DFT results

Within SevenNet-l3i5 (machine-learned potential), trigonal CsInO$_8$W$_2$ [P$\bar{3}$m1] (ε$_{biax}$ = -3% in the (10$\bar{1}$0) plane) is found to have an energy relative to the unstrained cell of 4.553 meV/atom and a mean in-plane stress, positive in tension of -1.171 GPa. Cs2YPuO6 [Fm-3m] was studied in HSE06 hybrid DFT, where its calculated band gap equals 2.90 eV. Within r2SCAN meta-GGA, orthorhombic Al$_5$P$_3$Se$_3$ [Pmm2] (remark: without LO-TO splitting) is found to have a top optical phonon of 460 cm⁻¹. tetragonal I$_2$LaO$_2$U [P4mm] was studied in r2SCAN+rVV10, where its mean Bader charge (La) equals 2.04 e, its mean Bader charge (U) equals 2.07 e, its mean Bader charge (O) equals -1.36 e and its mean Bader charge (I) equals -0.70 e. V4WRu [P4/mmm] was studied in MACE-MPA-0 (machine-learned potential), where its shear modulus (Hill average) equals 97.43 GPa, its Young's modulus (Hill average) equals 260.5 GPa, its elastic constant C11 equals 417.9 GPa, its elastic constant C12 equals 181.8 GPa, its elastic constant C13 equals 191.0 GPa and its elastic constant C33 equals 434.0 GPa. monoclinic AuCrTe$_4$ [P2/m] was studied in r2SCAN+rVV10 (remark: without LO-TO splitting), where its top optical phonon equals 240 cm⁻¹. Ba2Cu3O6 [Fmmm] was studied in r2SCAN meta-GGA, where its magnetisation equals 0.069 T and its spin polarisation at Fermi level equals 100 %. monoclinic Cu$_2$In$_2$Se$_5$Zn [Cm] was studied in r2SCAN meta-GGA, where its lattice constant a equals 21.27 Å, its lattice constant b equals 4.104 Å, its lattice constant c equals 5.763 Å, its density equals 5.602 g/cm³, its mean distance to the nearest neighbour equals 2.454 Å and its β of the conventional cell equals 105.7 °. Ca2Pd4Sn3Sb [P-4m2] was studied in r2SCAN meta-GGA, where its mean Bader basin volume (Ca) equals 15.3 Å³, its mean Bader basin volume (Pd) equals 24.0 Å³, its mean Bader basin volume (Sn) equals 24.1 Å³ and its mean Bader basin volume (Sb) equals 26.4 Å³. Within HSE06 with spin–orbit coupling, the interface of InAlAs (In content 81.25%) with In$_{0.6875}$Al$_{0.3125}$As$_{0.9375}$Sb$_{0.0625}$, strained to In$_{0.875}$Al$_{0.125}$As (001) is found to have an electron barrier from the first layer into the second of 0.141 eV, a hole barrier from the first layer into the second of -0.0572 eV, a calculated first layer's gap of 0.676 eV and a calculated second layer's gap of 0.760 eV. hexagonal C$_2$SeTeY$_4$ [P$\bar{6}$m2] was studied in r2SCAN meta-GGA, where its field gradient Vzz (C) equals 0.33 ×10²¹ V/m², its field gradient's asymmetry (C) equals 0.00, its field gradient Vzz (Te) equals 10.9 ×10²¹ V/m², its field gradient's asymmetry (Te) equals 0.00, its field gradient Vzz (Se) equals 4.22 ×10²¹ V/m² and its field gradient's asymmetry (Se) equals 0.00. Ag4CuI5 [C2/m] was studied in r2SCAN+rVV10, where its density equals 6.08 g/cm³, its energy above competing phases equals 11 meV/atom and its cohesive energy equals 2.65 eV/atom. Experimentally, Ag4CuI5 (miersite, F-43m) has a density of 5.64 g/cm³. Within r2SCAN meta-GGA, Ba(ClO3)2 [Fdd2] (remark: without LO-TO splitting) is found to have a top optical phonon of 1030 cm⁻¹. cubic FeGe was studied in r2SCAN meta-GGA, where its volume equals 13.2 Å³ per atom. As measured, it has a volume of 12.89 Å³/atom (diffraction). Within r2SCAN meta-GGA, rhombohedral Ca$_3$LiO$_6$Sb [R$\bar{3}$c] (remark: without LO-TO splitting) is found to have a top optical phonon of 716 cm⁻¹. triclinic AgBr$_6$Cs [P$\bar{1}$] was studied in r2SCAN+rVV10, where its hole mass (at 18° from the normal to the ac plane) equals 1.4 m_e, its hole mass (at 15° from [101]) equals 2.8 m_e and its hole mass (at 15° from [10−1]) equals 3.3 m_e. Within r2SCAN+rVV10, the (001) facet of tetragonal BaGeLi$_2$O$_4$ [I$\bar{4}$2m] is found to have a surface ionization energy of 4.84 eV. Within r2SCAN meta-GGA, zinc-blende AsGa [F$\bar{4}$3m] (remark: signs depend on the cell's orientation) is found to have an ions' part of the Pockels coefficient (r41) of 1.01 pm/V. orthorhombic CuGd$_2$RbS$_3$Se [Cmcm] was studied in r2SCAN shifted to the HSE06 gap, where its refractive index at long wavelengths equals 2.42, its electronic permittivity equals 5.88, its refractive index at 589 nm equals 2.64, its birefringence at long wavelengths equals 0.167, its birefringence at 589 nm equals 0.256 and its onset of direct absorption at 1 per μm equals 2.28 eV. Within r2SCAN+rVV10, tetragonal Pd$_6$SiZn [I4/mmm] (remark: doubtful: it includes the strain energy of another functional's geometry) is found to have an energy of formation of -0.41 eV per atom. Within r2SCAN+rVV10 with HSE06 band edges, a Ca-on-Ga antisite defect (Ca$_{\mathrm{Ga}}$) in tetragonal CaGa$_2$Se$_4$ [I422] (at the defect's most favorable μ limit) is found to have a formation energy with Fermi level in mid gap of 1.55 eV. Interstitial H in TiSn3O8 [Immm] was studied in HSE06 hybrid DFT (remark: further charges may be stable), where its zero phonon line (hole capture at charge 0) equals 3.18 eV, its relaxation energy (hole capture at charge 0) equals 0.96 eV, its mean phonon energy (hole capture at charge 0) equals 78 meV, its lower bound on the Huang Rhys factor (hole capture at charge 0) equals 12.3, its classical barrier to nonradiative capture (hole capture at charge 0) equals 1.30 eV and its emission peak if radiative (hole capture at charge 0) equals 2.23 eV. Within r2SCAN+rVV10, orthorhombic C$_4$H$_4$N$_6$S$_4$Zn [P2$_1$2$_1$2$_1$] is found to have a bulk modulus of 18 GPa. The (100) surface of B2AsP [I-42d] was studied in r2SCAN+rVV10, where its surface energy equals 2.03 J/m².